Cu3Au-type HfIr3 was studied in PBEsol, where its min. optical phonon freq. at Γ (imag. as negative) equals 135.0 1/cm, its mean coefficient of linear thermal expansion at room temperature equals 6.455 ppm/°C, its mean Gruneisen parameter ⟨γ⟩ (300 K) equals 2.215, its constant-pressure heat capacity at room temperature equals 99.08 J/(mol K) and its S_298.15 equals 144.24 J/(mol K).
Within r2SCAN, harmonic, at constant volume, KSrAs [P63/mmc] (element: Sr) is found to have a lattice specific heat at 298 K in the harmonic approximation (r2SCAN) of 72.9 J/(mol K).
LiHgCd2 [Cmcm] was studied in PBEsol, quasi-harmonic to first order, at constant pressure, where its Cp at room temperature (PBEsol) equals 102.4 J/(mol K).
Within PET-MAD, quasi-harmonic to first order, at constant pressure (on a structure that the potential relaxed and DFT didn't), LiNbTe2 [P63/mmc] is found to have a constant-pressure heat capacity at room temperature from a machine-learning potential of 96.0 J/(mol K).
As measured, KTaO3 (Pm-3m) has a linear thermal expansion coefficient of 6.8 10⁻⁶/K (single crystal), a Grüneisen parameter of 1.3 (perovskite, single crystal, 298 K) and a heat capacity of 100 J/(mol K) (powder, 303.15 K, differential scanning calorimetry). Within PBEsol, KTaO3 [Pm-3m] is found to have a mean coefficient of linear thermal expansion at room temperature of 6.682 ppm/°C, a mean Gruneisen parameter ⟨γ⟩ (300 K) of 1.550, a constant-pressure heat capacity at room temperature of 101.90 J/(mol K) and a S_298.15 of 109.55 J/(mol K).
Tb2CdTl3 [P3m1] was studied in a learned potential, quasi-harmonic to first order, at constant pressure, on a structure that the potential relaxed and DFT didn't, where its constant-pressure heat capacity at room temperature from a machine-learning potential equals 151.8 J/(mol K).
Within PET-OMAD, quasi-harmonic to first order, at constant pressure, on a structure that the potential relaxed and DFT didn't, CaPdTl [P-62m] is found to have a constant-pressure heat capacity at room temperature from a machine-learning potential of 74.4 J/(mol K).
PaOsSn [P-62m] (element: Sn) was studied in PBEsol, harmonic, where its top-to-bottom frequency ratio of the lowest-lying gap in the PBEsol phonon spectrum (1 when there is no gap) equals 1, its harmonic ZPVE at the GGA-PBEsol level equals 22.4 meV/atom, its vibrational entropy at 298 K (PBEsol) equals 123.3 J/(mol K), its PBEsol tin phonon band center equals 157 1/cm, its mean force constant of Sn (PBEsol) equals 184 N/m and its PBEsol rms displacement of Sn along one axis at 0 K equals 0.0325 angstrom.